Computed values

## Y5Cu2Te (I4/mcm)
r2SCAN results
ħω_p: 1.53 eV
root mean square (RMS) electron velocity on the Fermi surface: 2.12 ×10⁵ m/s
interconnect figure of merit ρλ: 49.5 ×10⁻¹⁶ Ω m²
ħω_p,min: 1.25 eV
largest principal value of ωp: 1.99 eV
figure of merit ρλ along the optimal transport axis: 33.8 ×10⁻¹⁶ Ω m²

## Cu2GaAlTe4 (I-42m), (102) surface
the study of adsorption in HSE06+D4 (starting from r2SCAN+rVV10's structures) results
O adsorption energy (HSE06+D4): 0.77 eV
S adsorption energy (HSE06+D4): 0.04 eV
difference in adsorption energies ΔE_ads(O) − ΔE_ads(S) from D4-corrected HSE06: 0.731 eV

## Sc2O3 (R-3c), positive charge carriers (holes)
r2SCAN with spin–orbit coupling results
remark: The holes are so heavy that they may hop rather than move in bands, which the calculation assumes
S (300 K, doping 1e+18 cm⁻³): 824 uV/K
S (300 K, doping 1e+19 cm⁻³): 626 uV/K
S (300 K, doping 1e+20 cm⁻³): 429 uV/K
S (300 K, doping 1e+21 cm⁻³): 240 uV/K

## Ba3La2Ge2Se4 (P63/mmc)
r2SCAN+rVV10 results
crystal density: 5.62 g/cm³
E_hull (compound itself excluded from the hull): 35 meV per atom
cohesion energy: 5.01 eV/atom
density of states at the Fermi energy: 0.19 per eV per atom

## K2TcO2F4 (C2/m)
r2SCAN results
principal component of the electric field gradient at the potassium site: -0.52 ×10²¹ V/m²
asymmetry parameter of the electric field gradient at K: 0.63
K quadrupolar coupling magnitude: 0.762 MHz
frequency of the uppermost K NQR line: 0.405 MHz
principal component of the electric field gradient at the technetium site: -36.6 ×10²¹ V/m²
asymmetry parameter of the electric field gradient at Tc: 0.04

## Ca2NbWO6 (P21/c)
r2SCAN+U results
Nb quadrupolar coupling magnitude: 15.3 MHz
frequency of the uppermost Nb NQR line: 2.47 MHz
principal component of the electric field gradient at the tungsten site: -3.28 ×10²¹ V/m²
asymmetry parameter of the electric field gradient at W: 0.78

## Zr4CuSb7 (P4bm)
r2SCAN results
Cu–Sb nearest-neighbor distance: 2.60 angstrom
Zr–Sb nearest-neighbor distance: 2.96 angstrom

## CsLuSeTe (R3m)
PBEsol results
frequency of the lowest Γ-point optical mode (negative values denote imaginary frequencies): 50.29 cm^-1
average lattice thermal conductivity at 300 K: 1.752 W/m-K
lattice thermal conductivity κ⊥ (normal to c) at 300 K: 2.074 W/m-K
c-axis lattice thermal conductivity at 300 K: 1.107 W/m-K
average lattice thermal conductivity of the isotopically pure crystal at 300 K: 1.762 W/m-K

## PuHCl4 (P-1)
r2SCAN+rVV10 shifted to the HSE06 gap results
refractive index at 589 nm in a direction 50° from the a axis: 1.77
principal refractive index at 589 nm (54° from b): 1.79
principal refractive index at 589 nm (45° from b): 1.84

## Sr2PdIn3 (Cm)
r2SCAN results
elastic constant C46: 6.5 GPa

## Y3TaO7 (Cmcm), (110) surface plane, terminated by half a plane of O over 2 O and Y, from the bulk band edges
HSE06 results
E_vac − E_CBM: 1.81 eV

## RbCoBr2F (P21/m)
r2SCAN+U+rVV10 results
ΔHf: -1.66 eV/atom

## WC-type ZrTe, +1.6% equibiaxial strain in (10-10)
r2SCAN results
c: 3.931 angstrom
crystal density: 7.367 g/cm³
⟨dNN⟩: 2.938 angstrom
shortest Te–neighbor distance in the first coordination shell: 2.938 angstrom
longest center-to-vertex distance in the Te coordination polyhedron: 2.954 angstrom
εzz (z normal to the (10-10) plane): -1.548 %
observed: unstrained ZrTe (P-6m2): a = 3.763, c = 3.862 Å (diffraction)

## RaMnPoO6 (P312)
r2SCAN results
Mn-site μ_spin magnitude (incl. SOC): 2.46 Bohr magnetons

## melt-quenched amorphous Ge0.05Sb0.39Se0.56
r2SCAN+rVV10 results
remark: a learned potential made the glass
mass per unit volume: 5.150 g/cm³
Young's modulus: 19.709 GPa
CN_avg: 2.635
average bond length d_avg: 2.631 angstrom
formation energy: -0.166 eV/atom

## Cs3RbPd2Te3Se (P1)
LDA results
remark: doubtful: it includes the strain energy of another functional's geometry
ΔHf: -0.83 eV/atom

## GaAlF6 (R32)
Boltzmann equation in r2SCAN results
fractional contribution of intermode tunnelling to κph at T = 300 K from the phonon Boltzmann equation in r2SCAN: 6.94 %
κL anisotropy (max/min) at 300 K from the r²SCAN phonon BTE: 1.35
worst-direction phonon thermal conductivity kph at 300 K (Boltzmann transport, r2SCAN): 8.04 W/m-K
mean relative spectral width of the phonon modes at 300 K from Boltzmann transport theory at the r²SCAN level: 1.46 %
average κL (r2SCAN, 300 K): 9 W/m-K

## C9H18B10 (P-1)
r2SCAN+rVV10 shifted to the HSE06 gap results
long-wavelength refractive index: 1.78
clamped-ion dielectric permittivity ε(∞): 3.19
n(589 nm): 1.82
birefringence Δn at long wavelengths: 0.138
birefringence Δn at 589 nm: 0.158
Abbe number Vd: 30

## Cu2MgSnS4 (I-42m)
r2SCAN results
rms thermal displacement of Cu atoms parallel to c at 298 K: 0.137 angstrom
root-mean-square displacement of copper perpendicular to the c axis at 298 K: 0.131 angstrom
rms thermal displacement of Mg atoms parallel to c at 298 K: 0.119 angstrom
root-mean-square displacement of magnesium perpendicular to the c axis at 298 K: 0.109 angstrom
rms thermal displacement of Sn atoms parallel to c at 298 K: 0.094 angstrom
root-mean-square displacement of tin perpendicular to the c axis at 298 K: 0.097 angstrom

## Sr2Au2PAs (P-6m2), (11-20) surface plane, film 8.8 angstroms in thickness
sX-LDA results
computed bandgap energy: 0.74 eV

## Rh (Fm-3m)
PBEsol+DMFT results
max. long-lived d moment (PM state): 0.121 Bohr magnetons
highest instantaneous on-site magnetic moment of the d electrons: 1.322 Bohr magnetons
quasiparticle mass renormalization: 1.221

## TiNb2P (Cmcm)
r2SCAN results
resistivity–mean free path product along the worst axis: 16.9 ×10⁻¹⁶ Ω m²

## Sr3BiP (Pm-3m)
r2SCAN+rVV10 results
ΔHf: -1.11 eV/atom

## KRb2TlCl6 (R-3)
HSE06 results
frequency of the lowest Γ-point optical mode (negative values denote imaginary frequencies): 38.42 cm^-1